Computed values

HSE06+D3(BJ) run on C10H18Br2Sb4Te2Sn (P-1) finished: calculated direct gap E_g,dir = 1.670 eV
TASK run on HfZrSn2S8, (100)-oriented film, with a thickness of about 12 Å finished: calculated direct gap E_g,dir = 1.038 eV
HISS run on In4AlP4As (I-4m2), at p = 1 GPa finished: calculated direct gap E_g,dir = 2.087 eV
DFT (r2SCAN) run on LiSrP (P63/mmc), on the lattice of LiBaP finished: calculated direct gap E_g,dir = 1.400 eV
DD-r2SCANH run on BeZn4Se5 (I-4) finished: calculated direct gap E_g,dir = 3.125 eV
DFT (PBEsol) run on Ba2V2O7 (C2/m), (1 1 0) slab, 12.3 Å thick film finished: calculated direct gap E_g,dir = 3.357 eV [experimental value: bulk Ba2V2O7 (P-1): band gap 3.09 eV (powder, UV-visible absorption edge)]
HSE12 run on Cu2HgGeS2Se2 (Fmm2), (1 1 0) slab, 5.6 Å thick film finished: calculated direct gap E_g,dir = 2.297 eV
evGW@r2SCAN run on C4H9PO4Se (Pc) finished: calculated direct gap E_g,dir = 7.552 eV
hybrid DFT (HSE06) run on Al4SbAsBi2 (I-4), in the unit cell of Ga4SbAsBi2 finished: calculated direct gap E_g,dir = 1.131 eV
hybrid DFT (HSE06) run on Al2SSe2 (Cm) finished: calculated direct gap E_g,dir = 2.304 eV
TM run on Sr2CaMgCl8 (Cmmm), (100) biaxial strain, ε = +2% finished: calculated direct gap E_g,dir = 4.892 eV
hybrid DFT (HSE06) run on HgCd2SSe2 (P3m1), in the unit cell of HgZn2SSe2 finished: calculated direct gap E_g,dir = 1.098 eV
rVV10 run on SnPbSeTe (Pmn2_1) finished: calculated direct gap E_g,dir = 0.555 eV
hybrid DFT (HSE06) run on ZnGa6SiN8 (P-42m) finished: calculated direct gap E_g,dir = 3.061 eV
hybrid DFT (HSE06) run on InGa6As5Sb2 (Imm2) finished: calculated direct gap E_g,dir = 0.483 eV
PBEsol+D3(BJ) run on ZnB2O4 (Cccm) finished: calculated direct gap E_g,dir = 3.627 eV
DFT (r2SCAN) run on LaLuO3 (P3m1), (11-20) slab, 7.5 Å thick film finished: calculated direct gap E_g,dir = 3.481 eV [experimental value: bulk LaLuO3 (perovskite, Pnma): optical gap 5.6 eV]
hybrid DFT (HSE06) run on Mg2NaAlSe4 (I-42m) finished: calculated direct gap E_g,dir = 3.573 eV
DFT (LDA) run on CsRbPb2I6 (Pmn21) finished: calculated direct gap E_g,dir = 2.274 eV
HISS run on Ba3Hf2ZrO9 (P-3m1) finished: calculated direct gap E_g,dir = 6.040 eV
AM05 run on YGa3N4 (Pmm2) finished: calculated direct gap E_g,dir = 1.767 eV
DFT (PBEsol) run on chalcopyrite AgAlTe2, +1.6% [110] uniaxial strain finished: calculated direct gap E_g,dir = 1.073 eV [experimental value: unstrained AgAlTe2 (I-42d): band gap 2.27 eV]
HSE06+D3(BJ) run on CuBiSeTe (R-3m) finished: calculated direct gap E_g,dir = 0.938 eV
HSE12 run on Pb4S2SeTe (R-3m), (10-10) slab, 6.2 Å thick film finished: calculated direct gap E_g,dir = 0.993 eV